Computed values

At the r2SCAN level, α-Ga₄GeO₈ (+3% uniaxial deformation along [010]) shows a cell volume per atom of 11.0 Å³/atom. As measured, unstrained Ga4GeO8 (C2/m) has a volume of 10.84 Å³/atom (diffraction).
According to r2SCAN, Sr2CrN3 [P-1] (at 600 K) has an upper cut-off frequency enclosing 50% of the integrated spectral thermal conductivity κ(ω) of 58 cm⁻¹ and an upper cut-off frequency enclosing 90% of the integrated spectral thermal conductivity κ(ω) of 226 cm⁻¹.
According to r2SCAN, Al₃Fe₂ [I4/mmm] has a G of 101 GPa and a modulus of elasticity of 238 GPa.
According to PET-OMat-S (machine-learned potential), MoFePt2 [P4/mmm] has a formation enthalpy of -0.26 eV atom⁻¹.
At the r2SCAN+U+rVV10 level, ClF₆Fe [P2₁] shows a formation enthalpy of -1.63 eV atom⁻¹.
At the r2SCAN+rVV10 level, C₁₆H₁₀F₄I₂N₆O₂ [P1̄] shows a C 2p orbital occupancy per atom of 2.4, a barycentre of the filled part of the C 2p band referenced to the valence band edge E_v of -5.56 eV, a H 1s orbital occupancy per atom of 0.6, a barycentre of the filled part of the H 1s band referenced to the valence band edge E_v of -6.61 eV, an O 2p orbital occupancy per atom of 4.7 and a barycentre of the filled part of the O 2p band referenced to the valence band edge E_v of -2.96 eV.
According to r2SCAN, Mg4AgGa5 [P4/mmm] has a G of 23.3 GPa, a modulus of elasticity of 61.9 GPa, a negative ratio of transverse to axial strain of 0.33, a ρ_calc of 5.11 g/cm³, a K of 60.2 GPa and a Ranganathan–Ostoja-Starzewski anisotropy index of 0.59.
At the r2SCAN with spin–orbit coupling level, MnS₄V [C2/m] shows a spin magnetisation of 0.44 T.